Simulation summary

| crystal | symmetry | theory | result | experiment |
|---|---|---|---|---|
| ScTaGe | P4/nmm | r2SCAN | log-log slope of magnetic moment versus volume 0.53; bulk modulus 127 GPa | - |
| Gd2Re3B6 | C2/c | r2SCAN | log-log slope of magnetic moment versus volume 0.04; bulk modulus 230 GPa | - |
| Fe₃Y₂ | Cmce, #64 | r2SCAN | log-log slope of magnetic moment versus volume 0.92; bulk modulus 73.8 GPa | - |
| AlGaIr₂Co₂Ti₂ | P4̄m2, #115 | r2SCAN | log-log slope of magnetic moment versus volume 1.18; bulk modulus 209 GPa | - |
| ScSr₂O₄ | I4/mmm, #139 | r2SCAN | log-log slope of magnetic moment versus volume 0.30; bulk modulus 110 GPa | - |
| Fe₂MnCr | F4̄3m, #216 | r2SCAN | log-log slope of magnetic moment versus volume 1.02; bulk modulus 118 GPa | - |
| Ni3TeO8 | P2 | r2SCAN+U | log-log slope of magnetic moment versus volume 1.01; bulk modulus 172 GPa | - |
| CoFe₅Si₂ | P4̄m2, #115 | r2SCAN | log-log slope of magnetic moment versus volume 1.27; bulk modulus 182 GPa | - |
| Pt₃Ni₅ | Cmmm, #65 | r2SCAN | log-log slope of magnetic moment versus volume 1.00; bulk modulus 226 GPa | - |
| ScHfAl2 | Cmmm | r2SCAN | log-log slope of magnetic moment versus volume 1.88; bulk modulus 98.2 GPa | - |
| IrCoSrO₆ | P312, #149 | r2SCAN+U | log-log slope of magnetic moment versus volume 0.67; bulk modulus 98.4 GPa | - |
| SrCeI4 | C2/c | r2SCAN+U | log-log slope of magnetic moment versus volume 0.97; bulk modulus 21.8 GPa | - |
| AgFe₂Hf₃ | P4/mmm, #123 | r2SCAN | log-log slope of magnetic moment versus volume 2.32; bulk modulus 132 GPa | - |
| Ti₃SiN₄ | Pm3̄m, #221 | r2SCAN | log-log slope of magnetic moment versus volume 10.7; bulk modulus 248 GPa | - |
| InNb₂Ti₂ | C2/m, #12 | r2SCAN | log-log slope of magnetic moment versus volume 1.84 | - |
| ordered Ba₀.₅Ca₁.₅Mg | P4/mmm, #123 | r2SCAN | log-log slope of magnetic moment versus volume 1.03; bulk modulus 18.4 GPa | - |
| Ti₃CrS₆ | P3̄1c, #163 | r2SCAN | log-log slope of magnetic moment versus volume 1.10; bulk modulus 63.0 GPa | - |
| Ir₉NiV₂ | P4/mmm, #123 | r2SCAN | log-log slope of magnetic moment versus volume 9.57; bulk modulus 335 GPa | - |
| Ni₄MnCa₂Ge₃ | P4̄m2, #115 | r2SCAN | log-log slope of magnetic moment versus volume 0.48; bulk modulus 103 GPa | - |
| MnScC₂ | P6₃/mmc, #194 | r2SCAN | log-log slope of magnetic moment versus volume 1.13; bulk modulus 174 GPa | - |
| AgMgBa₄ | P4/mmm, #123 | r2SCAN | log-log slope of magnetic moment versus volume 1.47 | - |
| Pb₃ZnLa₅ | P6₃/mcm, #193 | r2SCAN | log-log slope of magnetic moment versus volume 0.00; bulk modulus 47.2 GPa | - |
| Mo4Cr | I4/m | r2SCAN | log-log slope of magnetic moment versus volume 6.45; bulk modulus 224 GPa | - |
| Mo₂VTe₄Se₂ | P3m1, #156 | r2SCAN+rVV10 | log-log slope of magnetic moment versus volume 0.03; bulk modulus 30.2 GPa | - |
| ZnPd₆Mn | P4/mmm, #123 | r2SCAN | log-log slope of magnetic moment versus volume 0.28; bulk modulus 166 GPa | - |
| SrIrO3 | Cmcm | r2SCAN | log-log slope of magnetic moment versus volume 0.85; bulk modulus 169 GPa | SrIrO3 (Pnma): bulk modulus = 187.1 GPa |
| Sc₄YLa | Cmcm, #63 | r2SCAN | log-log slope of magnetic moment versus volume 3.39; bulk modulus 43.7 GPa | - |
| CuFe₂MnN | P4/mmm, #123 | r2SCAN | log-log slope of magnetic moment versus volume 0.47; bulk modulus 180 GPa | - |
| Nb4Fe2N | Fd-3m | r2SCAN | log-log slope of magnetic moment versus volume 1.29; bulk modulus 209 GPa | - |
| ZnRu₄V₃ | Pmmm, #47 | r2SCAN | log-log slope of magnetic moment versus volume 20.0; bulk modulus 247 GPa | - |
| AlMn₃Te₆ | Pm, #6 | r2SCAN+rVV10 | log-log slope of magnetic moment versus volume 0.30; bulk modulus 29.3 GPa | - |
| Sn₂VZr₈ | Immm, #71 | r2SCAN | log-log slope of magnetic moment versus volume 2.82; bulk modulus 97.0 GPa | - |